First-principles data

* Bi2Al4O9 [Pbam, no. 55], point defect Zn(Bi), substitution level 1/4: HSE06 computed largest gap near E_F 4.038 eV, computed electronic gap between occupied and empty levels 0.122 eV, total magnetization of the cell 1 μB, highest spin moment of any atom 0.119 μB
* IO2F [P2_12_12_1, no. 19], p-type conduction: HSE06 + SOC Seebeck coefficient (1e+18 cm⁻³ doping, 300 K) 659 μV/K, Seebeck coefficient (1e+19 cm⁻³ doping, 300 K) 461 μV/K, Seebeck coefficient (1e+20 cm⁻³ doping, 300 K) 270 μV/K, Seebeck coefficient (1e+21 cm⁻³ doping, 300 K) 103 μV/K
* NaTlReBr6 [P-31c, no. 163]: r2SCAN+rVV10 V/N 32.6 Å³ per atom
* Fr3IrH6 [Fm-3m, no. 225]: r2SCAN shifted to the HSE06 gap long-wavelength refractive index 1.95, electronic dielectric constant 3.80, index of refraction n for 589 nm light 2.00, Abbe coefficient 24, direct absorption onset at α = 1 μm⁻¹ 4.34 eV, computed onset–gap separation (E_onset − E_gap) 0.31 eV
* DyP5 [P2_1/m, no. 11], (10-1) slab, top layer P, then DyP2, from the bulk band edges: HSE06 (remark: 4f levels left out) surface electron affinity (EA) 4.59 eV
* Te2O5 [P2_1, no. 4], T = 300 K: r2SCAN κ_lat 6.4 W/m·K, monoisotopic lattice thermal conductivity 6.5 W/m·K, lattice thermal conductivity κ_L for 100 nm grains 4.0 W/m·K, phononic thermal diffusivity 3.0 mm²/s, isochoric volumetric heat capacity 2.15 MJ/(m³ K), heat-capacity-weighted anharmonic linewidth-to-frequency ratio in percent 1.6
* Ta2WRh [P4/mmm, no. 123]: r2SCAN formation enthalpy -0.28 eV atom⁻¹
* non-crystalline Si0.91B0.09O0.69N0.843: r2SCAN+rVV10 (remark: a learned potential made the glass) ρ 2.706 g cm⁻³, tensile modulus 164.010 GPa, mean cation coordination number 3.924, bond length averaged over all bonds 1.683 angstrom, energy of formation -1.769 eV atom⁻¹
* Al6C3N2 [R-3m, no. 166]: r2SCAN bulk modulus 177 GPa
* Na2CoS2 [Ibam], at 300 K: r2SCAN median MFP of heat-carrying phonons 13 nm, median group speed of heat-conducting phonon modes 2.2 km s⁻¹, median lifetime of the phonons responsible for heat conduction 5.3 ps
* CeTcMnSi2 [I-4m2, no. 119]: r2SCAN J_s 0.49 T, spin polarization at the Fermi level -4 %
* Y3Co3Cu [Cmcm]: r2SCAN 4d-projected local density of states at the Fermi level per eV per yttrium atom 0.30, 3d-projected local density of states at the Fermi level per eV per cobalt atom 0.28, 3d-projected local density of states at the Fermi level per eV per copper atom 0.056
* NiRuGe4 [I4/mcm, no. 140]: r2SCAN average imaginary part of the interband relative permittivity (800–2500 nm) 31
* ScPd3 (111) on a Bi2Se3 (0001) substrate: r2SCAN+rVV10 (remark: this method failed a lab check: work of separation) interface separation energy 1.29 J/m2
* AsP5 [Cm, no. 8]: HSE06 computed bandgap 0.77 eV
* CaZrO3 [R-3c, no. 167]: MACE-MPA-0 (machine-learned potential) V/N 13.6 Å³ per atom; vs experiment: CaZrO3 (Pm-3m): volume 12.99 Å³/atom (diffraction)